## ScGe [Cmcm]
DFT (r2SCAN) results
bare intraband plasma frequency ħω_p: 3.46 eV
lowest of the three principal unscreened plasma energies: 2.73 eV
lowest plasmon energy: 15.93 eV
α_s (opaque sample): 50 %
luminous transmittance of a 10 nm thick film: 29 %
hyperbolic bandwidth: 0.00 eV

## MgMnSe2 [P-4m2]
DFT-PBEsol results
maximum atom-resolved spin moment: 4.278 Bohr magnetons
magnetocrystalline anisotropy energy (MAE, easy axis positive): 0.026 meV/atom
magnetocrystalline anisotropy energy per unit volume (positive values favor an easy axis): 0.163 MJ/m³
M_orb for the most magnetic atomic species: 0.012 Bohr magnetons

## Y5Ge2Te2 [Cmce]
r2SCAN+rVV10 results
remark: the magnetic order is undecided
magnetization M: 0.06 μ_B/atom

## Mn3Ge [Pm-3n]
DFT (r2SCAN) results
largest spin magnetic moment in an atom-centered sphere: 3.28 Bohr magnetons
lab value: Mn3Ge (P63/mmc): ordered moment 2.5 μB (for Mn, roughly, at 100 K, by neutron diffraction, on a powder)

## CuPt2S4 [P2/m], P on S's site, site 4o at 0.28 0.27 0.23
r2SCAN with HSE06 band edges results
(0/-) level relative to the valence band maximum: 0.03 eV
(0/-) level's depth below the conduction band minimum: 0.87 eV

## MoScGe [Pnma]
DFT (r2SCAN) results
formation energy per atom: -0.61 eV atom⁻¹

## PtSbS [P2₁3]
LAK results
density of electronic states g(E) within roughly 0.4 eV on either side of the Fermi level: 0.412 states/eV per atom

## In₂ZnSr₈ [C2/m]
DFT (r2SCAN) results
magnetization M: 0.00 μ_B/atom

## C14H10HgN6S2 [C2/c]
r2SCAN+rVV10 results
m_e* (DOS): 2.6 mₑ
300 K effective density of conduction-band states N_C: 1.1e+20 cm^-3
gap to the next-higher conduction band: 0.00 eV
effective mass (holes): 17 mₑ
m_dh*: 7.6 mₑ
effective density of states at the valence band edge at room temperature: 5.2e+20 cm^-3

## SrN₂Br₂ [C2/m]
r2SCAN+rVV10 results
hole effective mass m_h* at 2° from [100]: 4.5 mₑ
effective mass of holes in the b direction: 5.1 mₑ
hole effective mass at 2 degrees from the direction perpendicular to the ab plane: 34 mₑ

## MnVO₅P [P1̄]
r2SCAN+U results
magnetization M: 0.00 μ_B/atom

## PtV₅ [Cmmm]
optB88-vdW results
density of electronic states g(E) within roughly 0.2 eV on either side of the Fermi level: 0.775 states/eV per atom

## C₁₈H₂₆N₂O₂₀Yb₂ [P1̄]
r2SCAN+rVV10 shifted to the HSE06 gap results
photon energy at which the direct absorption coefficient reaches 1 μm⁻¹: 4.58 eV
calculated energy difference ΔE (absorption onset minus band gap): 0.02 eV
photon energy at which the direct absorption coefficient reaches 10 μm⁻¹: 7.56 eV
coefficient of direct absorption for 589 nm light: 0.00 per μm
ideal solar conversion efficiency of a 0.5 micron thick PV cell without phonon-assisted absorption: 0.0 %

## alpha-PbO2 [Pbcn], Gd substituting for Pb, 1 in 8
PBEsol+U results
net μ_spin per cell: 6.003 Bohr magnetons
maximum atom-resolved spin moment: 6.843 Bohr magnetons

## junction between GaP and AlP on a (110) AlP substrate
HSE06+SOC results
E_c(AlP) - E_c(GaP): -0.573 eV
E_v(GaP) - E_v(AlP): 0.622 eV
calculated bandgap of GaP: 2.201 eV
calculated bandgap of AlP: 2.250 eV
lab value: the interface of AlP with GaP (zincblende): valence band offset 0.55 eV (GaP's edge is the higher)

## Ir(111) on CdF2(110) (fluorite structure)
r2SCAN+rVV10 results
remark: this method failed a lab check: a work of adhesion's change between two substrates
interface separation energy: 1.09 J/m²
work of adhesion (capped at twice the metal surface energy): 1.09 J/m²
Young contact angle θ_Y: 129 deg

## Dy3AgGeS7 [P63], Fe on Dy's site
r2SCAN with HSE06 band edges results
FWHM at room temperature of the luminescence from electron capture by a centre of charge 0: 0.34 eV

## Bi3Te2S [P-3m1]
r2SCAN+rVV10 results
mean atomic volume: 32.4 Å3/atom

## AuUP₂O₈ [C2/m]
r2SCAN+U results
⟨V_Bader⟩(Au): 32.7 Å3
⟨V_Bader⟩(U): 15.6 Å3
⟨V_Bader⟩(P): 2.9 Å3
⟨V_Bader⟩(O): 17.1 Å3

## PdLaSi₂ [Cmcm]
DFT (r2SCAN) results
hyperbolic bandwidth: 0.00 eV
interband ε_2 averaged over 800–2500 nm: 26

## InGa3N4 [P3m1], Ni on Ga's site, site 1b at 1/3 2/3 0.26
r2SCAN with HSE06 band edges results
remark: further charges may be stable
ZPL for capture of a valence-band hole (initial charge state -1): 1.38 eV
relaxation energy E_rel (hole capture, initial charge -1): 0.31 eV
average phonon energy for hole capture in charge state -1: 59 meV
HR factor S, lower limit (h⁺ capture, charge state -1): 5.3
ΔE_b (classical, nonradiative hole capture, q = -1): 0.92 eV
emission peak energy for radiative hole capture in charge state -1: 1.07 eV

## Co₉TbSi₄ [I4/mcm]
DFT (r2SCAN) results
R(450 nm): 50 %
R(550 nm): 53 %
R(633 nm): 57 %
R(650 nm): 58 %

## Li6NO5I [F-43m]
vdW-DF2 results
lowest zone-center optical phonon frequency (negative if imaginary): 132.4 cm^-1

## Nd₂O₄ [C2/m]
a thermal average over PBEsol's bands (fitted to HSE06's) results
electron conductivity effective mass (HSE06): 0.835 mₑ